Crystal & Space group & Case & Method & Remark & Volume per atom [Å3/atom] & lab value \\
\hline
Ta$_2$SnS$_2$Se$_4$ & P3m1, no. 156 & - & rev-vdW-DF2 & - & 23.0 & - \\
D022 TiAl3 & I4/mmm & - & revPBE+D3 & - & 15.0 & - \\
Cu$_3$AlAs$_2$ & Cm, no. 8 & nonmagnetic calculation & r²SCAN+rVV10 & - & 16.9 & - \\
Ca3Rh6As5 & Pmmn & - & r2SCAN & - & 17.8 & - \\
K$_3$NbSe$_2$Te$_2$ & Fmm2, no. 42 & - & r²SCAN+rVV10+SOC & - & 35.1 & - \\
Cr$_3$C$_2$ & P4/mbm, no. 127 & +1% biaxial strain parallel to (110) & r2SCAN & - & 8.5 & unstrained Cr3C2 (Pnma): volume 8.98 Å³/atom (diffraction) \\
MgCdTeSe & Cm, no. 8 & (2,2) superlattice & r2SCAN & - & 24.6 & - \\
Tb$_5$GeSi$_2$ & I4/mcm, no. 140 & nonmagnetic calculation & r2SCAN & - & 24.4 & - \\
RbK2PuI8 & P-1 & - & r²SCAN+U & - & 43.9 & - \\
MnNbTe$_5$ & P2$_1$/m, no. 11 & - & r²SCAN+rVV10 & - & 27.9 & - \\
Y$_2$ScRh$_3$Ni$_3$In$_3$ & Imm2, no. 44 & - & PBEsol & - & 16.6 & - \\
HfZrTiN$_3$ & P$\bar{3}$m1, no. 164 & - & PBEsol & - & 10.9 & - \\
HfV$_2$CrC$_4$ & R3m, no. 160 & - & r2SCAN & doubtful & 9.8 & - \\
Sc4CuBi2 & P-4m2 & - & r²SCAN+rVV10 & - & 22.4 & - \\
LiCmP4O12 & C2/c & - & r2SCAN & - & 12.7 & - \\
CoNi$_3$Cu$_4$ & Cmm2, no. 35 & - & BEEF-vdW & - & 11.6 & - \\
Cd$_4$S$_2$SeTe & I$\bar{4}$, no. 82 & - & Stillinger-Weber (force field) & - & 27.6 & - \\
Th2Zn17-type Pr$_2$Fe$_{17}$ & - & - & r2SCAN & - & 14.3 & volume 13.95 Å³/atom (diffraction) \\
BiInSb2S6 & Cm & at 4 GPa & HSE06+D3(BJ) & - & 21.6 & - \\
C$_7$H$_8$N$_4$Te & P2$_1$, no. 4 & - & rVV10 & - & 10.9 & - \\
aragonite-type PbCO$_3$ & - & - & rev-vdW-DF2 & - & 13.6 & volume 13.50 Å³/atom (diffraction) \\
TiOs & R$\bar{3}$m, no. 166 & - & PBEsol & - & 14.3 & TiOs (Pm-3m): volume 14.61 Å³/atom (diffraction) \\
ZrGe & Cmcm, no. 63 & - & r2SCAN & - & 18.8 & - \\
Al$_3$ReO$_6$ & R$\bar{3}$, no. 148 & - & r2SCAN & - & 9.1 & - \\